## hcp Os
DFT (PBEsol) results
mass density: 22.71 g/cc
⟨d_NN⟩: 2.670 Å
lattice parameter along the a axis: 2.730 Å
c-axis lattice parameter: 4.310 Å
⟨d_NN⟩ (Os site, 12-fold coordination): 2.700 Å
experimental value: density = 22.5 g/cm³ (hexagonal), a = 2.74 Å (hexagonal)

## NiCSe (P213), NM calculation
DFT (PBE) results
heat of formation: 0.69 eV/atom

## NaSi5BO12 (P21)
r2SCAN+rVV10 results
heat of formation: -2.89 eV/atom

## SnS, two-dimensional structure, in the SnSe lattice
DFT (PBE) results
lowest Γ-point phonon frequency excluding acoustic modes (imaginary reported as negative): 54.89 1/cm

## ordered WSe1.5Te0.5 (Pmm2)
PET-OMat-S+D3(BJ) (machine-learned potential) results
lowest Γ-point phonon frequency excluding acoustic modes (imaginary reported as negative): 20.98 1/cm

## LiYSnBr6 (P312)
the Bethe-Salpeter equation (on r2SCAN's bands) results
BSE binding energy of the lowest singlet exciton: 0.539 eV
energy of the first bright exciton relative to the lowest singlet exciton: 0.000 meV
total oscillator strength f_tot of the first bright exciton: 1.78 per nm³
ΔE_ST: 811.7 meV

## AgScO2 (P63/mmc), on the lattice of AgGaO2
HSE03 results
calculated band gap: 3.12 eV
experimental value: unstrained AgScO2 (R-3m): optical gap = 3.8 eV (powder, diffuse reflectance)

## Ga3ZnSb3Te (Pmm2)
the Wannier-Mott model (on r2SCAN's masses and permittivity) results
exciton Bohr radius (Wannier-Mott model): 218.6 Å
Wannier-Mott exciton binding energy: 0.002 eV

## Os2Rh (Cmcm)
time-dependent LDA results
energy loss at the strongest EEL peak by time-dependent density functional theory: 32.1 eV

## AlBe2Pd2Sc (Cmmm)
r2SCAN meta-GGA results
magnetization M: 0.00 μ_B/atom

## BiPd5CsS2 (Amm2)
r2SCAN+rVV10 results
heat of formation: -0.49 eV/atom

## gamma-TiCu (P4/nmm), at 4.5 GPa
DFT (PBEsol) results
(ρλ)_ab: 9.214 10⁻¹⁶ Ω m²
ρλ along the c-axis: 13.48 10⁻¹⁶ Ω m²

## tetragonal TiPbO3 (P4mm), under biaxial strain of +1.6% in the (001) plane
DFT (PBEsol) results
average high-frequency dielectric constant: 7.474
orientationally averaged refractive index in the long-wavelength limit: 2.734
experimental value: unstrained TiPbO3 (P4mm): electronic permittivity = 7 (300 K); unstrained TiPbO3 (tetragonal, P4mm): refractive index = 2.75 (at 589 nm)

## VC2 (P6/mmm), on the lattice of VB2
DFT (PBE) results
lowest Γ-point phonon frequency excluding acoustic modes (imaginary reported as negative): -497.3 1/cm

## sulvanite-type NbCu3Te4
r2SCAN+rVV10 results
mean atomic volume: 25.7 Å³/atom

## IrCaBaH5 (C2/m)
r2SCAN meta-GGA results
mass density: 5.55 g/cc
E_compound − E_competing phases: 29 meV per atom
cohesive energy: 3.53 eV/atom

## MoNbTe4 (Cm)
PBEsol with the coupling to phonons results
linear specific heat coefficient: 14.70 mJ/(mol K²)

## LaKO2 (R-3m)
r2SCAN, fully quasi-harmonic results
orientationally averaged coefficient of linear thermal expansion α_L at 300 K from fully quasiharmonic r²SCAN calculations: 16.1 10⁻⁶/K

## V6Cr9KO20 (P-1)
r2SCAN+U results
remark: the magnetic order is undecided
maximum atomic magnetic moment μ_max: 2.99 μ_B

## GaSb, doped with 10^19.62 cm⁻³ Be, grown at 400 °C with anion share 0.45
HSE (33% exact exchange) defect energies in mass action results
log10 of the free hole concentration p in cm⁻³: 19.62
dopant supersaturation: 0.152 eV

## Be2MgP2 (P-3m1)
G₀W₀@r2SCAN results
calculated difference between the direct and fundamental G0W0 band gaps without excitonic effects: 2.06 eV

## Ga2S3 (C2)
r2SCAN, of the electrons alone results
refractive index anisotropy (Δn): 0.050
RI: 2.398
experimental value: Ga2S3 (β, monoclinic, Cc): size of the birefringence = 0.0239 (single crystal)

## rutile-type RuO2, uniaxial ε_[110] = +1%, ε_⊥ = 0
DFT (PBE) results
DOS near E_F (about ±0.2 eV): 0.613 states/eV per atom
E_strain: 1.408 meV per atom
σ_uniaxial (tensile > 0): 4.673 GPa

## BaSrNi2O4 (C2/m)
r2SCAN meta-GGA results
mass density: 5.53 g/cc
E_compound − E_competing phases: 259 meV per atom
cohesive energy: 4.88 eV/atom